Compound  Symmetry  Case  Functional  Mean atomic volume [Å³ per atom]  experiment
ZrVN  P4/nmm  -  PET-OMAD-S (machine-learned potential)  12.5  -
ZrPtGe  F-43m  at 12 GPa  SCAN  17.9  ZrPtGe (Pnma) at ambient pressure: volume = 16.91 Å³/atom (295 K, diffraction)
InAlP2  P-4m2  -0.8% uniaxial deformation along [110]  PBE  23.3  -
ThAu2Ge2  C2/m  -  r2SCAN  20.8  -
Hg(IO3)2  P2_1  -  r2SCAN+rVV10  15.7  volume = 15.72 Å³/atom (diffraction)
LuCoZnGa4  P4/mmm  -  r2SCAN  16.2  -
MoSi3C4  P3m1  -  rSCAN  10.9  -
ThNBr  P4/nmm  -  r2SCAN+D4  21.5  -
Zr4I5Br3  Pm  -  HSEsol  30.6  -
Ni6IrCu  I41/amd  -  r2SCAN  11.2  -
AlB3N4  P-4m2  -  MACE-MPA-0 (machine-learned potential)  7.0  -
Ni2GeO4  Fd-3m  -  r2SCAN+U  10.0  -